First-principles data

We ran r2SCAN+U on Ca2FeO4 (space group I4/mmm) and found that its Ca 3d PDOS at E$_{F}$ (states/eV/Ca atom) is 0.008, its Fe 3d PDOS at E$_{F}$ (states/eV/Fe atom) is 0.15 and its O 2p PDOS at E$_{F}$ (states/eV/O atom) is 0.10.
We ran r²SCAN on a (100)-oriented surface of TbCu4Ag (space group F-43m) (terminated by half a plane of Cu, with Ag beneath and, on the other side, terminated by half a plane of Cu, with Tb beneath) and found that its mean E$_{surf}$ is 1.53 J m-2 and its tensile surface stress averaged over both faces and all in-plane directions is 1.2 N/m.
We ran HSE on the (01$\bar{1}$8) face of calcite-type NiCO$_{3}$ (O termination above NiCO, from the bulk band edges) and found that its surface IP is 8.09 eV.
We ran HSE on La replacing In (La$_{\mathrm{In}}$) in amorphous In$_{2}$O$_{3}$ (mean over sites) (remark: this method missed its lab check; a learned potential made the glass; often inside a band) and found that its vertical (Franck–Condon) +1 → 0 transition level above the VBM is 2.10 eV and its vertical (Franck–Condon) +1 → 0 transition level below the CBM is 0.06 eV.
We ran r2SCAN+rVV10 on Ba$_{2}$Pt$_{3}$AuSb$_{4}$ (space group P$\bar{4}$m2) and found that its distance between the nearest platinum and antimony atoms is 2.68 angstrom, its distance between the nearest gold and antimony atoms is 2.77 angstrom and its distance between the nearest barium and platinum atoms is 3.54 angstrom.
We ran r²SCAN on Li$_{5}$AmO$_{6}$ (space group C2/m) and found that its energy above the ground-state hull is 9 meV per atom, its cohesive energy is 4.37 eV per atom, its crystallographic density D$_{x}$ is 5.52 g/cm^3 and its SOC-corrected formation energy is -2.195 eV per atom.
When Y$_{4}$N$_{3}$Br (space group R$\bar{3}$m) is calculated with r2SCAN+rVV10, the cell volume per atom is 17.0 Å³ per atom.
We ran MACE-MPA-0 (machine-learned potential) on Fe$_{2}$Co$_{2}$Pd$_{3}$ (space group R3m) (+2.4% biaxial strain in the (0001) plane) and found that its cell volume per atom is 13.9 Å³ per atom.
When MgZn$_{3}$(CO$_{3}$)$_{4}$ (space group R$\bar{3}$) is calculated with HSE, the computed band gap is 5.98 eV.
We ran r2SCAN + SOC on electrons in Pt2SeS (space group P-4m2) (remark: The undoped crystal's own electrons and holes change the coefficient by 10 μV/K or more up to 10¹⁹ per cm³ at 600 K and up to 10¹⁹ at 900 K, and the second set's often at heavier doping and lower temperature too. Those values hang on the gap, and on giving electrons and holes the same relaxation time. r2SCAN usually makes a gap too narrow. HSE06 gives these bands a gap of 1.38 eV) and found that its (S²σ/τ)_max at room temperature subject to abs(S) ≥ 100 μV/K is 4.4 ×10¹⁰ W/(m K² s) and its (S²σ/τ)_max at T = 600 K subject to abs(S) ≥ 100 μV/K is 24 ×10¹⁰ W/(m K² s).
In the lab, Nb (Im-3m) shows a shear modulus of 37.3 GPa (293 K), a Poisson's ratio of 0.38 (annealed) and a bulk modulus of 170.7 GPa (298 K, ultrasonic pulse superposition). In the lab, Nb (bc cubic, Im-3m) shows a density of 8.57 g/cm³ (293 K). In the lab, Nb (bcc, Im-3m) shows a Young's modulus of 104.9 GPa (polycrystal, 298 K). When Nb (space group P6$_{3}$/mmc) is calculated with r²SCAN, the elastic shear modulus is 45.5 GPa, the elastic modulus is 126 GPa, the Poisson's coefficient ν is 0.38, the crystallographic density D$_{x}$ is 8.24 g/cm^3, the modulus of hydrostatic compression is 175 GPa and the A^U is 0.12.
We ran r2SCAN+rVV10 with HSE06 band edges on C replacing O (C$_{\mathrm{O}}$) in beta-PbO (in the growth that favours it most) and found that its formation energy (charge +4, Fermi level at VBM) is -1.90 eV, its formation energy (charge +3, Fermi level at VBM) is -1.32 eV, its formation energy (charge +2, Fermi level at VBM) is 0.89 eV, its formation energy (charge +1, Fermi level at VBM) is 2.77 eV, its formation energy (charge -1, Fermi level at VBM) is 6.66 eV and its formation energy (charge -2, Fermi level at VBM) is 8.69 eV.